When Sc$_4$GaAsTe$_2$ in P2/m, No. 10 is calculated with r²SCAN (remark: metallic, and in good metals electrons carry most of the heat), the Pugh's ductility index (B/G) is 1.71, the speed of sound (longitudinal) is 4.96 km s⁻¹, the transverse elastic wave velocity v$_t$ is 2.84 km s⁻¹, the average sound velocity is 3.16 km s⁻¹, the Debye temperature θ$_D$ is 329 K and the κ$_L$,min is 0.73 W/(m K). We ran r²SCAN on Ca$_2$AgO$_2$(AsO$_4$) in Cmc2$_1$, No. 36 and found that its Pugh's ductility index (B/G) is 2.45, its speed of sound (longitudinal) is 4.42 km s⁻¹, its transverse elastic wave velocity v$_t$ is 2.27 km s⁻¹, its average sound velocity is 2.54 km s⁻¹, its Debye temperature θ$_D$ is 311 K and its κ$_L$,min is 0.84 W/(m K). When FeNiIr$_2$ in I$\bar{4}$m2, No. 119 is calculated with r²SCAN (remark: metallic, and in good metals electrons carry most of the heat), the Pugh's ductility index (B/G) is 2.23, the speed of sound (longitudinal) is 5.19 km s⁻¹, the transverse elastic wave velocity v$_t$ is 2.75 km s⁻¹, the average sound velocity is 3.07 km s⁻¹, the Debye temperature θ$_D$ is 390 K and the κ$_L$,min is 1.1 W/(m K). We ran r²SCAN on Cu3Ti(PO4)4 in Pm and found that its Pugh's ductility index (B/G) is 1.61, its speed of sound (longitudinal) is 4.86 km s⁻¹, its transverse elastic wave velocity v$_t$ is 2.84 km s⁻¹, its average sound velocity is 3.15 km s⁻¹, its Debye temperature θ$_D$ is 406 K and its κ$_L$,min is 1.1 W/(m K). We ran r²SCAN on MnIn$_2$AlS$_6$ in C2/c, No. 15 and found that its Pugh's ductility index (B/G) is 2.52, its speed of sound (longitudinal) is 5.20 km s⁻¹, its transverse elastic wave velocity v$_t$ is 2.65 km s⁻¹, its average sound velocity is 2.97 km s⁻¹, its Debye temperature θ$_D$ is 319 K and its κ$_L$,min is 0.76 W/(m K). When NbSe2 in P63/mmc is calculated with r²SCAN+rVV10 (remark: metallic, and in good metals electrons carry most of the heat), the Pugh's ductility index (B/G) is 1.53, the speed of sound (longitudinal) is 3.63 km s⁻¹, the transverse elastic wave velocity v$_t$ is 2.15 km s⁻¹, the average sound velocity is 2.38 km s⁻¹, the Debye temperature θ$_D$ is 252 K and the κ$_L$,min is 0.56 W/(m K). Measurements on NbSe2 (layered hexagonal, P63/mmc) find a Debye temperature of 224 K (single crystal, calorimetric, specific heat). When ZnNbO3F in C2/m is calculated with r²SCAN, the Pugh's ductility index (B/G) is 4.34, the speed of sound (longitudinal) is 6.20 km s⁻¹, the transverse elastic wave velocity v$_t$ is 2.60 km s⁻¹, the average sound velocity is 2.94 km s⁻¹, the Debye temperature θ$_D$ is 369 K and the κ$_L$,min is 1.1 W/(m K). We ran r²SCAN+rVV10 on portlandite (Ca(OH)$_2$) and found that its Pugh's ductility index (B/G) is 1.72, its speed of sound (longitudinal) is 5.73 km s⁻¹, its transverse elastic wave velocity v$_t$ is 3.28 km s⁻¹, its average sound velocity is 3.64 km s⁻¹, its Debye temperature θ$_D$ is 495 K and its κ$_L$,min is 1.4 W/(m K). Experiment gives Ca(OH)2 (P-3m1) a longitudinal speed of sound of 5.2 km/s (single crystal, Brillouin scattering) and a transverse speed of sound of 3.08 km/s (single crystal, Brillouin scattering). We ran r²SCAN on YRu$_2$Ge$_2$B in P4/mmm, No. 123 (remark: metallic, and in good metals electrons carry most of the heat) and found that its Pugh's ductility index (B/G) is 2.07, its speed of sound (longitudinal) is 5.95 km s⁻¹, its transverse elastic wave velocity v$_t$ is 3.23 km s⁻¹, its average sound velocity is 3.60 km s⁻¹, its Debye temperature θ$_D$ is 430 K and its κ$_L$,min is 1.1 W/(m K). We ran r²SCAN on Cu$_3$ZnV$_4$O$_{14}$ in P1, No. 1 and found that its Pugh's ductility index (B/G) is 2.38, its speed of sound (longitudinal) is 5.39 km s⁻¹, its transverse elastic wave velocity v$_t$ is 2.80 km s⁻¹, its average sound velocity is 3.13 km s⁻¹, its Debye temperature θ$_D$ is 393 K and its κ$_L$,min is 1.1 W/(m K). When Ba$_4$Si$_3$Br$_2$ in P2$_1$/c, No. 14 is calculated with r²SCAN+rVV10, the Pugh's ductility index (B/G) is 1.95, the speed of sound (longitudinal) is 3.55 km s⁻¹, the transverse elastic wave velocity v$_t$ is 1.96 km s⁻¹, the average sound velocity is 2.18 km s⁻¹, the Debye temperature θ$_D$ is 205 K and the κ$_L$,min is 0.41 W/(m K). We ran r²SCAN on Ta$_6$InSb in Pm$\bar{3}$, No. 200 (remark: metallic, and in good metals electrons carry most of the heat) and found that its Pugh's ductility index (B/G) is 4.47, its speed of sound (longitudinal) is 4.08 km s⁻¹, its transverse elastic wave velocity v$_t$ is 1.69 km s⁻¹, its average sound velocity is 1.91 km s⁻¹, its Debye temperature θ$_D$ is 215 K and its κ$_L$,min is 0.59 W/(m K). We ran r²SCAN on SrAg$_2$ZnF$_8$ in P$\bar{1}$, No. 2 and found that its Pugh's ductility index (B/G) is 2.29, its speed of sound (longitudinal) is 3.98 km s⁻¹, its transverse elastic wave velocity v$_t$ is 2.09 km s⁻¹, its average sound velocity is 2.34 km s⁻¹, its Debye temperature θ$_D$ is 288 K and its κ$_L$,min is 0.78 W/(m K). When Nd$_3$NiGaSe$_7$ in P6$_3$, No. 173 is calculated with r²SCAN, the Pugh's ductility index (B/G) is 2.01, the speed of sound (longitudinal) is 3.75 km s⁻¹, the transverse elastic wave velocity v$_t$ is 2.05 km s⁻¹, the average sound velocity is 2.29 km s⁻¹, the Debye temperature θ$_D$ is 234 K and the κ$_L$,min is 0.51 W/(m K). We ran r²SCAN on Sc2MgPt4Al in P4/mmm (remark: metallic, and in good metals electrons carry most of the heat) and found that its Pugh's ductility index (B/G) is 3.36, its speed of sound (longitudinal) is 4.33 km s⁻¹, its transverse elastic wave velocity v$_t$ is 2.00 km s⁻¹, its average sound velocity is 2.25 km s⁻¹, its Debye temperature θ$_D$ is 265 K and its κ$_L$,min is 0.72 W/(m K). When ZrRu$_2$RhB in P4/mmm, No. 123 is calculated with r²SCAN (remark: metallic, and in good metals electrons carry most of the heat), the Pugh's ductility index (B/G) is 1.68, the speed of sound (longitudinal) is 6.75 km s⁻¹, the transverse elastic wave velocity v$_t$ is 3.89 km s⁻¹, the average sound velocity is 4.32 km s⁻¹, the Debye temperature θ$_D$ is 536 K and the κ$_L$,min is 1.4 W/(m K). We ran r²SCAN on Mg$_2$Ir in I4/mmm, No. 139 (remark: metallic, and in good metals electrons carry most of the heat) and found that its Pugh's ductility index (B/G) is 1.53, its speed of sound (longitudinal) is 4.42 km s⁻¹, its transverse elastic wave velocity v$_t$ is 2.61 km s⁻¹, its average sound velocity is 2.89 km s⁻¹, its Debye temperature θ$_D$ is 338 K and its κ$_L$,min is 0.83 W/(m K). We ran r²SCAN on Sc2PdGa9 in P4/mmm (remark: metallic, and in good metals electrons carry most of the heat) and found that its Pugh's ductility index (B/G) is 2.62, its speed of sound (longitudinal) is 4.36 km s⁻¹, its transverse elastic wave velocity v$_t$ is 2.19 km s⁻¹, its average sound velocity is 2.46 km s⁻¹, its Debye temperature θ$_D$ is 287 K and its κ$_L$,min is 0.75 W/(m K). We ran r²SCAN on Sc$_4$RhAu$_2$Zn in R$\bar{3}$m, No. 166 (remark: metallic, and in good metals electrons carry most of the heat) and found that its Pugh's ductility index (B/G) is 2.95, its speed of sound (longitudinal) is 4.42 km s⁻¹, its transverse elastic wave velocity v$_t$ is 2.14 km s⁻¹, its average sound velocity is 2.40 km s⁻¹, its Debye temperature θ$_D$ is 271 K and its κ$_L$,min is 0.69 W/(m K). When Ba$_2$IrO$_4$ in I4$_1$/acd, No. 142 is calculated with r²SCAN (remark: metallic, and in good metals electrons carry most of the heat), the Pugh's ductility index (B/G) is 2.36, the speed of sound (longitudinal) is 4.81 km s⁻¹, the transverse elastic wave velocity v$_t$ is 2.51 km s⁻¹, the average sound velocity is 2.80 km s⁻¹, the Debye temperature θ$_D$ is 335 K and the κ$_L$,min is 0.88 W/(m K). We ran r²SCAN on Fe$_2$Co$_3$Si in Cmmm, No. 65 (remark: metallic, and in good metals electrons carry most of the heat) and found that its Pugh's ductility index (B/G) is 1.77, its speed of sound (longitudinal) is 6.83 km s⁻¹, its transverse elastic wave velocity v$_t$ is 3.88 km s⁻¹, its average sound velocity is 4.31 km s⁻¹, its Debye temperature θ$_D$ is 574 K and its κ$_L$,min is 1.6 W/(m K). When SrLaSbTe in R3m, No. 160 is calculated with r²SCAN+rVV10, the Pugh's ductility index (B/G) is 1.63, the speed of sound (longitudinal) is 3.82 km s⁻¹, the transverse elastic wave velocity v$_t$ is 2.22 km s⁻¹, the average sound velocity is 2.47 km s⁻¹, the Debye temperature θ$_D$ is 222 K and the κ$_L$,min is 0.42 W/(m K). We ran r²SCAN+U on Sr$_3$YFeO$_6$ in R$\bar{3}$c, No. 167 and found that its Pugh's ductility index (B/G) is 1.74, its speed of sound (longitudinal) is 6.11 km s⁻¹, its transverse elastic wave velocity v$_t$ is 3.49 km s⁻¹, its average sound velocity is 3.88 km s⁻¹, its Debye temperature θ$_D$ is 475 K and its κ$_L$,min is 1.2 W/(m K). When Ba$_3$CaTi$_2$O$_8$ in P$\bar{3}$m1, No. 164 is calculated with r²SCAN, the Pugh's ductility index (B/G) is 2.49, the speed of sound (longitudinal) is 5.00 km s⁻¹, the transverse elastic wave velocity v$_t$ is 2.56 km s⁻¹, the average sound velocity is 2.87 km s⁻¹, the Debye temperature θ$_D$ is 334 K and the κ$_L$,min is 0.86 W/(m K). We ran r²SCAN+rVV10 on Bi$_3$CrSe$_6$ in P2$_1$/m, No. 11 and found that its Pugh's ductility index (B/G) is 2.56, its speed of sound (longitudinal) is 2.83 km s⁻¹, its transverse elastic wave velocity v$_t$ is 1.43 km s⁻¹, its average sound velocity is 1.61 km s⁻¹, its Debye temperature θ$_D$ is 159 K and its κ$_L$,min is 0.35 W/(m K). When LiPO$_3$ in P2$_1$/c, No. 14 is calculated with r²SCAN, the Pugh's ductility index (B/G) is 1.92, the speed of sound (longitudinal) is 4.98 km s⁻¹, the transverse elastic wave velocity v$_t$ is 2.76 km s⁻¹, the average sound velocity is 3.08 km s⁻¹, the Debye temperature θ$_D$ is 401 K and the κ$_L$,min is 1.1 W/(m K). When Sr2Au3InAl4 in P-4m2 is calculated with r²SCAN (remark: metallic, and in good metals electrons carry most of the heat), the Pugh's ductility index (B/G) is 2.29, the speed of sound (longitudinal) is 4.01 km s⁻¹, the transverse elastic wave velocity v$_t$ is 2.10 km s⁻¹, the average sound velocity is 2.35 km s⁻¹, the Debye temperature θ$_D$ is 250 K and the κ$_L$,min is 0.58 W/(m K). We ran r²SCAN on Hf$_4$NbC$_5$ in I4/m, No. 87 (remark: metallic, and in good metals electrons carry most of the heat) and found that its Pugh's ductility index (B/G) is 1.27, its speed of sound (longitudinal) is 6.73 km s⁻¹, its transverse elastic wave velocity v$_t$ is 4.17 km s⁻¹, its average sound velocity is 4.60 km s⁻¹, its Debye temperature θ$_D$ is 595 K and its κ$_L$,min is 1.6 W/(m K). We ran r²SCAN+U on Mg2NiSbO6 in P21/m and found that its Pugh's ductility index (B/G) is 2.11, its speed of sound (longitudinal) is 7.06 km s⁻¹, its transverse elastic wave velocity v$_t$ is 3.81 km s⁻¹, its average sound velocity is 4.25 km s⁻¹, its Debye temperature θ$_D$ is 585 K and its κ$_L$,min is 1.7 W/(m K). We ran r²SCAN on LaPt$_4$Al$_3$ in R$\bar{3}$m, No. 166 (remark: metallic, and in good metals electrons carry most of the heat) and found that its Pugh's ductility index (B/G) is 2.31, its speed of sound (longitudinal) is 4.37 km s⁻¹, its transverse elastic wave velocity v$_t$ is 2.29 km s⁻¹, its average sound velocity is 2.56 km s⁻¹, its Debye temperature θ$_D$ is 292 K and its κ$_L$,min is 0.73 W/(m K). When HfTiAs in I4/mmm is calculated with r²SCAN (remark: metallic, and in good metals electrons carry most of the heat), the Pugh's ductility index (B/G) is 1.96, the speed of sound (longitudinal) is 5.13 km s⁻¹, the transverse elastic wave velocity v$_t$ is 2.83 km s⁻¹, the average sound velocity is 3.15 km s⁻¹, the Debye temperature θ$_D$ is 363 K and the κ$_L$,min is 0.90 W/(m K). We ran r²SCAN+rVV10 on Ag$_2$HgSI$_2$ in Cmc2$_1$, No. 36 and found that its Pugh's ductility index (B/G) is 5.41, its speed of sound (longitudinal) is 2.43 km s⁻¹, its transverse elastic wave velocity v$_t$ is 0.93 km s⁻¹, its average sound velocity is 1.06 km s⁻¹, its Debye temperature θ$_D$ is 101 K and its κ$_L$,min is 0.24 W/(m K).